Calculations on Pr$_4$O$_4$(PO$_4$)Cl in Pmn2$_1$, No. 31 with r²SCAN (remark: signs depend on the cell's orientation) yield a clamped-ion electro-optic coefficient r$_{42}$ of 0.02 pm/V, a clamped-ion electro-optic coefficient r$_{13}$ of -0.38 pm/V, a clamped-ion electro-optic coefficient r$_{33}$ of 0.26 pm/V, a clamped-ion electro-optic coefficient r$_{51}$ of -0.35 pm/V and a clamped-ion electro-optic coefficient r$_{23}$ of 0.02 pm/V.

Calculations on MnIn4SnS8 in R3m with r²SCAN yield a volume dependence of the magnetic moment, ∂ln m/∂ln V of 0.03 and an inverse volume compressibility of 60.1 GPa.

With LDA, we obtain for Cr$_2$PdTe$_6$ in P-31m, No. 162 (at 4 GPa) a net magnetic moment μ of 0.54 μB per atom.

With r²SCAN, we obtain for Sr$_2$InSn$_2$ in P4/mnc, No. 128 a density of states at the Fermi level with spin-orbit coupling of 0.25 per eV per atom.

With DD-RSH-CAM, we obtain for a nitrogen monovacancy in CuAu-ordered GaAlN$_2$ a (0/-) thermodynamic transition level above the valence band edge of 4.53 eV and a (0/-) thermodynamic transition level below the conduction band edge of 0.27 eV.

Calculations on BaGa2Al2 in I4/mmm with r²SCAN yield a L* value of 82, a colour parameter a* of -1, a b* of 1 and a metric chroma C*$_{ab}$ of 1.

Calculations on BeB$_2$O$_4$ in Cmc2$_1$, No. 36 with r²SCAN yield a formation enthalpy of -2.60 eV per atom.

With r2SCAN+rVV10, we obtain for MnH2Se2 in C2/m a formation enthalpy of -0.39 eV per atom.

With r2SCAN+U, we obtain for AgFeV$_2$O$_7$ in P-1, No. 2 a shortest V–O distance of 1.63 Å, a shortest Fe–O distance of 1.95 Å and a shortest Ag–O distance of 2.19 Å.

Calculations on Ni$_6$SnSb in P-6m2, No. 187 with HSE06 yield a theoretical energy band gap of 0.00 eV.

Calculations on YZr2Sn in Cmcm with r²SCAN yield a L* value of 78, a colour parameter a* of -4, a b* of 4 and a metric chroma C*$_{ab}$ of 5.

With r²SCAN, we obtain for YSn$_3$ in I4/mmm, No. 139 an orbital-resolved DOS at E$_F$ for Y 4d (eV⁻¹ per Y atom) of 0.61, an orbital-resolved DOS at E$_F$ for Sn 5s (eV⁻¹ per Sn atom) of 0.10 and an orbital-resolved DOS at E$_F$ for Sn 5p (eV⁻¹ per Sn atom) of 0.42.

Calculations on Y$_6$Pt$_5$Cu in Immm, No. 71 with r²SCAN yield a DOS(E$_F$) of 0.58 per eV per atom.

Calculations on SrCF in C2/m, No. 12 with r²SCAN yield an elastic tensor component C$_{44}$ of 11.6 GPa, an elastic tensor component C$_{55}$ of 38.8 GPa, an elastic tensor component C$_{66}$ of 24.4 GPa, an elastic tensor component C$_{15}$ of -11.1 GPa, an elastic tensor component C$_{25}$ of -2.3 GPa and an elastic tensor component C$_{35}$ of -10.0 GPa.

With r²SCAN, we obtain for LaNiCuAl in R3m, No. 160 a compression modulus of 83 GPa.

With HISS, we obtain for a gold-on-rhodium substitution (site 2 of 3) in Sr$_2$Rh$_4$InAs$_3$ in C222, No. 21 (1 in 12) a N(E) within ~0.4 eV of E$_F$ of 0.375 states/eV per atom.

Calculations on BaSb$_2$B$_4$O$_{12}$ in C2/c, No. 15 (at 600 K) with r²SCAN yield a median phonon mean free path for heat conduction of 6.1 nm, a median v$_g$ of heat-carrying phonons of 2.4 km/s and a median lifetime of heat-carrying phonons of 2.6 ps.

With r2SCAN+rVV10, we obtain for a-Sb$_{55}$In$_{13}$Se$_{32}$ (remark: a learned potential made the glass; its conductivities tend to be high) a Cahill-Watson-Pohl minimum thermal conductivity at room temperature of 0.32 W m⁻¹ K⁻¹, a Cahill minimum lattice thermal conductivity κ$_{min}$ at high temperature of 0.32 W m⁻¹ K⁻¹, a longitudinal acoustic (LA) sound velocity v$_{LA}$ of 2.65 km/s and a transverse sound velocity of 1.48 km/s.

Calculations on MnS$_2$ in P6$_3$/mmc, No. 194 with RPA@PBEsol (remark: doubtful: it includes the strain energy of another functional's geometry) yield a formation enthalpy of -0.57 eV per atom. When MnS2 (hauserite, Pa-3) is measured, the formation enthalpy is -223.8 kJ/mol, or -0.7732 eV/atom (298.15 K).

Calculations on Mo$_2$SiO$_6$ in C2/m, No. 12 with r²SCAN yield a net magnetic moment μ of 0.00 μB per atom.

With r2SCAN+rVV10, we obtain for C18H36N8O8S2 in P-1 a G of 10.3 GPa, a modulus of elasticity of 26.8 GPa, a Poisson's ratio σ of 0.31, a density of 1.51 g/cm3, an inverse volume compressibility of 14.8 GPa and a universal anisotropy index A^U of 20.

With a hybrid's calculation of manganese's light (HSE06 ΔSCF on r2SCAN+U's structure, scaled to measurement), we obtain for ZnSO$_4$ in I-4, No. 82 an E$_{em}$(Mn²⁺) of 2.372 eV.

Calculations on MnCo$_5$Ga$_2$ in I4/mmm, No. 139 with r²SCAN yield an ε$_2$ at 0.5 eV excluding the intraband (Drude) term of 42, an ε$_2$ at 0.75 eV excluding the intraband (Drude) term of 31, an ε$_2$ at 1 eV excluding the intraband (Drude) term of 37, an ε$_2$ at 1.25 eV excluding the intraband (Drude) term of 35, an ε$_2$ at 1.5 eV excluding the intraband (Drude) term of 29 and an ε$_2$ at 2 eV excluding the intraband (Drude) term of 20.

With r2SCAN+U, we obtain for K$_2$CrH$_2$F$_8$ in P2$_1$/c, No. 14 a specific heat at constant volume at 298 K of 0.857 J/g·K.

Calculations on a carbon monovacancy in RbC$_4$N$_5$ in P2$_1$/c, No. 14 with HSE06 yield a (+/0) thermodynamic transition level above the valence band edge of 0.94 eV, a (+/0) thermodynamic transition level below the conduction band edge of 4.05 eV, a (0/-) thermodynamic transition level above the valence band edge of 4.18 eV and a (0/-) thermodynamic transition level below the conduction band edge of 0.81 eV.

Calculations on NaMn$_3$Br$_8$ in C2/m, No. 12 with r²SCAN yield a mean-field ordering temperature of 99 K and a magnon bandwidth of 24 meV.

Calculations on the (001) surface of eta-AuSn$_4$ in Ccce, No. 68 (terminated by 2 Sn, with Au beneath) with r²SCAN yield a tensile surface stress τ averaged over in-plane directions of 0.1 N/m.

Calculations on CaAuSi in P-6m2, No. 187 with r²SCAN yield a G of 32.6 GPa, a modulus of elasticity of 84.4 GPa, a Poisson's ratio σ of 0.30, a density of 6.72 g/cm3, an inverse volume compressibility of 55.8 GPa and a universal anisotropy index A^U of 1.8.

With r2SCAN+SOC, we obtain for p-type conduction in Ba$_2$ZnSbP in P2$_1$/m, No. 11 (remark: The undoped crystal's own electrons and holes change the coefficient by 10 μV/K or more up to 10¹⁸ per cm³ at 600 K and up to 10¹⁹ at 900 K, and the second set's often at heavier doping and lower temperature too. Those values hang on the gap, and on giving electrons and holes the same relaxation time. r2SCAN usually makes a gap too narrow. HSE06 gives these bands a gap of 0.92 eV) a thermoelectric power (TEP) at room temperature with doping of 1e+18 per cubic centimetre of 389 uV/K, a thermoelectric power (TEP) at room temperature with doping of 1e+19 per cubic centimetre of 203 uV/K, a thermoelectric power (TEP) at room temperature with doping of 1e+20 per cubic centimetre of 75 uV/K and a thermoelectric power (TEP) at room temperature with doping of 1e+21 per cubic centimetre of -11 uV/K.

Calculations on amorphous Si79Li21 oxide with r2SCAN+rVV10 (remark: a learned potential made the glass) yield a Cahill-Watson-Pohl minimum thermal conductivity at room temperature of 1.0 W m⁻¹ K⁻¹, a Cahill minimum lattice thermal conductivity κ$_{min}$ at high temperature of 1.2 W m⁻¹ K⁻¹, a longitudinal acoustic (LA) sound velocity v$_{LA}$ of 5.54 km/s and a transverse sound velocity of 3.40 km/s.

Calculations on K$_6$Si$_2$O$_7$ in P2$_1$/c, No. 14 with r²SCAN yield a high-frequency dielectric constant of 2.44, an ionic dielectric constant ε$_{ion}$ of 4.54, an index of refraction (n) of 1.56, an optical birefringence of 0.005, a below-bandgap Fresnel reflectance of 0.048 and an electronic polarizability of 19.7 Å³ per formula unit.

Calculations on beta-Ni2As2O7 in C2/m with r2SCAN+U yield a shortest As–O distance of 1.68 Å and a shortest Ni–O distance of 2.07 Å.